crystal	space group	theory	result	measured
TiNb2V2B6	Cmmm	r2SCAN	rigidity modulus 227 GPa; Young's modulus 532 GPa; Poisson ratio 0.17; mass per unit volume 6.18 g/cm^3; bulk modulus 272 GPa; universal anisotropic index 0.06	-
LuFe2Ge2	I4/mmm	r2SCAN	rigidity modulus 55 GPa; Young's modulus 143 GPa	-
Sc2MgPd4Sn	R-3m	r2SCAN	rigidity modulus 42.6 GPa; Young's modulus 115 GPa; Poisson ratio 0.35; mass per unit volume 7.97 g/cm^3; bulk modulus 124 GPa; universal anisotropic index 1.1	-
CaMg6VO8	P4/mmm	r2SCAN+U	rigidity modulus 119 GPa; Young's modulus 285 GPa; Poisson ratio 0.20; mass per unit volume 3.77 g/cm^3; bulk modulus 158 GPa; universal anisotropic index 0.01	-
Dy5Mo2O12	C2	r2SCAN+U	rigidity modulus 69.2 GPa; Young's modulus 182 GPa; Poisson ratio 0.32; mass per unit volume 7.94 g/cm^3; bulk modulus 167 GPa; universal anisotropic index 0.44	-
TiNb4B6	Cmmm	r2SCAN	rigidity modulus 220 GPa; Young's modulus 519 GPa; Poisson ratio 0.18; mass per unit volume 6.87 g/cm^3; bulk modulus 270 GPa; universal anisotropic index 0.07	-
Zr4ZnGa3	Pmm2	r2SCAN	rigidity modulus 69.5 GPa; Young's modulus 175 GPa	-
BaP3	C2/m	r2SCAN+rVV10	rigidity modulus 26.9 GPa; Young's modulus 68.0 GPa; Poisson ratio 0.27; mass per unit volume 3.89 g/cm^3; bulk modulus 47.6 GPa; universal anisotropic index 0.21	-
NbVO4	I41md	r2SCAN+U	rigidity modulus 98.3 GPa; Young's modulus 257 GPa; Poisson ratio 0.31; mass per unit volume 5.19 g/cm^3; bulk modulus 221 GPa; universal anisotropic index 1.4	-
RhSbS4	C2/m	r2SCAN+rVV10	rigidity modulus 29.5 GPa; Young's modulus 72.3 GPa; Poisson ratio 0.23; mass per unit volume 4.70 g/cm^3; bulk modulus 30.6 GPa; universal anisotropic index 5.9	-
Sc4AgGa3	P4/mmm	r2SCAN	rigidity modulus 42.1 GPa; Young's modulus 109 GPa; Poisson ratio 0.29; mass per unit volume 5.42 g/cm^3; bulk modulus 86.9 GPa; universal anisotropic index 2.0	-
AuAsO3	C2/m	r2SCAN	rigidity modulus 43.5 GPa; Young's modulus 116 GPa; Poisson ratio 0.34; mass per unit volume 8.29 g/cm^3; bulk modulus 117 GPa; universal anisotropic index 5.3	-
La6As3P2Se	C2/m	r2SCAN+rVV10	rigidity modulus 45.6 GPa; Young's modulus 114 GPa; Poisson ratio 0.25; mass per unit volume 5.80 g/cm^3; bulk modulus 75.4 GPa; universal anisotropic index 0.91	-
La4SnTe3	I4/mmm	r2SCAN+rVV10	rigidity modulus 30.5 GPa; Young's modulus 77.8 GPa; Poisson ratio 0.27; mass per unit volume 6.41 g/cm^3; bulk modulus 57.6 GPa; universal anisotropic index 2.7	-
Ir2InGa	P4/mmm	r2SCAN	rigidity modulus 81.5 GPa; Young's modulus 217 GPa; Poisson ratio 0.33; mass per unit volume 15.4 g/cm^3; bulk modulus 218 GPa; universal anisotropic index 0.29	-
C12H24Cl2CuMn2N4O8	P-1	r2SCAN+rVV10	rigidity modulus 9.5 GPa; Young's modulus 24.5 GPa; Poisson ratio 0.29; mass per unit volume 1.97 g/cm^3; bulk modulus 18.5 GPa; universal anisotropic index 0.98	-
YCuIn2	I4/mmm	PBEsol	rigidity modulus 45 GPa; Young's modulus 112 GPa	-
CaCoAgGe	P4/nmm	r2SCAN	rigidity modulus 21.0 GPa; Young's modulus 56.3 GPa; Poisson ratio 0.34; mass per unit volume 5.97 g/cm^3; bulk modulus 57.4 GPa; universal anisotropic index 5.4	-
Cd2SnAs4	Pnma	r2SCAN+rVV10	rigidity modulus 20.5 GPa; Young's modulus 54.0 GPa; Poisson ratio 0.32; mass per unit volume 5.92 g/cm^3; bulk modulus 48.1 GPa; universal anisotropic index 0.50	-
TiWN2	Imm2	r2SCAN	rigidity modulus 262 GPa; Young's modulus 631 GPa	-
Al2Si2O5(OH)4	Cc	r2SCAN+rVV10	rigidity modulus 26.0 GPa; Young's modulus 67.7 GPa; Poisson ratio 0.30; mass per unit volume 2.66 g/cm^3; bulk modulus 51.4 GPa; universal anisotropic index 10	density 2.58 g/cm³ (nacrite); Al2Si2O5(OH)4 (P1): bulk modulus 66.39 GPa (powder, synchrotron X-ray diffraction in a diamond anvil cell to 3 GPa); Al2Si2O5(OH)4 (kaolinite, P1): shear modulus 19.7 GPa, Young's modulus 51.97 GPa, Poisson's ratio 0.319
Sr2Ir3O8	C2/m	r2SCAN	rigidity modulus 41 GPa; Young's modulus 111 GPa	-
Ca2Pd2Ge	Fdd2	r2SCAN	rigidity modulus 26.1 GPa; Young's modulus 69.0 GPa; Poisson ratio 0.32; mass per unit volume 5.67 g/cm^3; bulk modulus 65.5 GPa; universal anisotropic index 0.29	-
Mg4NiO5	C2/m	r2SCAN+U	rigidity modulus 130 GPa; Young's modulus 312 GPa; Poisson ratio 0.20; mass per unit volume 4.23 g/cm^3; bulk modulus 175 GPa; universal anisotropic index 0.06	-
LaFeSn	P4/nmm	r2SCAN	rigidity modulus 30.5 GPa; Young's modulus 78.4 GPa; Poisson ratio 0.29; mass per unit volume 6.80 g/cm^3; bulk modulus 60.9 GPa; universal anisotropic index 0.58	-
Hf2Ir2Sn	P4/mbm	r2SCAN	rigidity modulus 71.6 GPa; Young's modulus 190 GPa; Poisson ratio 0.32; mass per unit volume 15.3 g/cm^3; bulk modulus 180 GPa; universal anisotropic index 0.62	-
β-lithium aluminium hydride	-	r2SCAN+rVV10	rigidity modulus 17.4 GPa; Young's modulus 42.6 GPa; Poisson ratio 0.23; mass per unit volume 1.20 g/cm^3; bulk modulus 25.7 GPa; universal anisotropic index 0.54	LiAlH4 (monoclinic, P21/c): density 0.917 g/cm³
ZrTiCu4	P4/mmm	r2SCAN	rigidity modulus 36.1 GPa; Young's modulus 99.7 GPa; Poisson ratio 0.38; mass per unit volume 7.66 g/cm^3; bulk modulus 142 GPa; universal anisotropic index 15	-
SrAgSn	Imm2	r2SCAN	rigidity modulus 28.6 GPa; Young's modulus 71.3 GPa; Poisson ratio 0.25; mass per unit volume 6.38 g/cm^3; bulk modulus 44.9 GPa; universal anisotropic index 0.38	-
Na2Y2B2TeO10	P2_1/c	r2SCAN	rigidity modulus 47 GPa; Young's modulus 124 GPa	-
ZnInGaTeSe3	P1	r2SCAN+rVV10	rigidity modulus 21.5 GPa; Young's modulus 54.6 GPa; Poisson ratio 0.27; mass per unit volume 5.37 g/cm^3; bulk modulus 39.1 GPa; universal anisotropic index 1.1	-
NiCu2AgAuAl2	P4/nmm	r2SCAN	rigidity modulus 45 GPa; Young's modulus 123 GPa	-